First-principles data

tetragonal ordered Sn₀.₂₅Ge₀.₇₅ (P-4m2); DFT (r2SCAN); volume-normalised absorption cross-section of a small spherical particle in water over 400–700 nm 7.3 μm²/μm³; volume-normalised absorption cross-section of a small spherical particle in water over 700–1350 nm 2.4 μm²/μm³
rhombohedral Ba₂RhGa (R3m); r2SCAN+rVV10; mean Bader basin volume V_Bader of Ba 47.1 Å³; mean Bader basin volume V_Bader of Rh 29.6 Å³; mean Bader basin volume V_Bader of Ga 22.2 Å³
dimorphite (As₄S₃); DFT (r2SCAN); heat of formation -0.14 eV per atom
monoclinic CaMnAlF₇ (P2/m); r2SCAN+U; max. atomic moment 4.22 μB; μ_0M 0.00 T; energy advantage of parallel spin alignment over the best alternative arrangement -1 meV per magnetic atom
RuRhAl2 (P4/mmm); DFT (r2SCAN); unscreened plasma frequency 6.18 eV; RMS Fermi velocity 8.31 ×10⁵ m/s; product of electrical resistivity ρ and carrier mean free path λ 11.1 ×10⁻¹⁶ Ω m²; smallest principal plasma frequency 5.97 eV; highest plasma frequency ω_p in any direction 6.28 eV; ρ × λ (best axis) 11.0 ×10⁻¹⁶ Ω m²
CdI2-type TiTe₂; optB86b-vdW; volume 26.5 Å³/atom [experiment: volume = 26.76 Å³/atom (diffraction)]
Ga2AlN2As (Cm); DFT (PBEsol); calculated electronic band gap 0.00 eV
orthorhombic BaB₂Se₆ (Cmce), O dopant on a Se site, 8f (0, 0.1, 0.36), growth conditions giving the lowest defect formation energy; r2SCAN with HSE06 band edges (remark: further charges may be stable); defect formation energy with E_F halfway between the VBM and CBM 0.88 eV
Fd-3m C(111) on I-42d CuBS2(103); r2SCAN+rVV10; shortest film–substrate distance 1.65 Å
Y2HfN3 (P-3m1); DFT (r2SCAN); calculated electronic band gap 0.00 eV
monoclinic LaCrSbO₆ (Cc), T = 600 K; r2SCAN+U; lattice contribution to the thermal conductivity along a within one grain of size 100 nm 2.4 W/(m·K); single-grain lattice thermal conductivity κ_l (b axis, 100 nm grain) 2.3 W/(m·K); intragrain lattice thermal conductivity along c for a grain size of 100 nm 1.8 W/(m·K)
orthorhombic HfSnS₃ (Pnma), vanadium dopant on a Hf site; r2SCAN+rVV10 with HSE06 band edges; (0/-) acceptor level above the valence band 0.51 eV; (0/-) acceptor level below the conduction band 1.16 eV; (-/2-) double acceptor level above the valence band 1.23 eV; (-/2-) double acceptor level below the conduction band 0.44 eV
trigonal ScAl₂AsTe₃ (P3m1); r2SCAN+rVV10; mass per unit volume 4.62 g/cm³; decomposition energy ΔE_d (compound minus competing phases) 20 meV/atom; cohesive energy (E_coh) 4.04 eV per atom
cubic ErPdCu₄ (F-43m); DFT (r2SCAN); unscreened intraband plasma energy 4.87 eV; first (lowest) plasmon energy 9.54 eV; Q_LSP (−ε′/ε″) at 633 nm 0.15; solar-weighted absorptance of an optically thick sample 36 %; visible transmittance T_vis at a film thickness of 10 nm 30 %; absorptive part ε_2 of the interband dielectric function averaged from 800 to 2500 nm 41
tetragonal Sc₂RuCu (P4/mmm); DFT (r2SCAN); unscreened intraband plasma energy 5.41 eV; minimum principal-axis bare plasma energy ħω_p,min 5.30 eV; first (lowest) plasmon energy 12.73 eV; solar-weighted absorptance of an optically thick sample 42 %; visible transmittance T_vis at a film thickness of 10 nm 30 %; spectral width of the indefinite-permittivity range 0.00 eV
(1 1 1)-oriented orthorhombic Sr₂PtZn₃ surface (Fmmm); DFT (r2SCAN); r2SCAN energy change on adsorption of CH₄ without dissociation -0.13 eV
TiCoRuGa (F-43m); DFT (r2SCAN); compression modulus 222 GPa
P63/mmc La(0001) on I-42d ZnGeP2(110); r2SCAN+rVV10 (remark: this method failed a lab check: work of separation); work of separation 2.31 J/m2
orthorhombic Yb₂Au (Pnma); DFT (r2SCAN) (remark: metallic, and in good metals electrons carry most of the heat); bulk modulus divided by modulus of rigidity 3.08; speed of longitudinal sound waves 2.50 km s⁻¹; S-wave velocity V_S 1.19 km s⁻¹; average speed of sound 1.34 km s⁻¹; Debye temperature θ_D 134 K; κ_ph,min 0.31 W/(m·K)
cubic Fr₂AgCmBr₆ (Fm-3m); hybrid DFT (HSE06); calculated electronic band gap 4.09 eV
orthorhombic LaZn₃As₃ (Pnma), La self-interstitial; hybrid DFT (HSE06) (remark: further charges may be stable); (3+/2+) triple donor level above the valence band 0.39 eV; (3+/2+) triple donor level below the conduction band 0.05 eV; (2+/+) double donor level above the valence band 0.42 eV; (2+/+) double donor level below the conduction band 0.02 eV; (+/0) donor level above the valence band 0.44 eV; (+/0) donor level below the conduction band 0.00 eV
tetragonal CoIrAl₂ (I4/mmm); DFT (PBEsol); optical reflectance for 589 nm light 44.95 %; 589 nm refractive index 2.658; k (589 nm) 2.436; 193 nm refractive index 2.425; k (193 nm) 2.111
1:2 ordered perovskite Ba₃MgTa₂O₉, hole carriers; r2SCAN + SOC; S (900 K, doping 1e+18 cm⁻³) 842 μV K⁻¹; S (900 K, doping 1e+19 cm⁻³) 644 μV K⁻¹; S (900 K, doping 1e+20 cm⁻³) 445 μV K⁻¹; S (900 K, doping 1e+21 cm⁻³) 247 μV K⁻¹
Li2CuRuF8 (Cmmm); r2SCAN+U; distance to the convex hull 19 meV/atom; mass per unit volume 4.14 g/cm³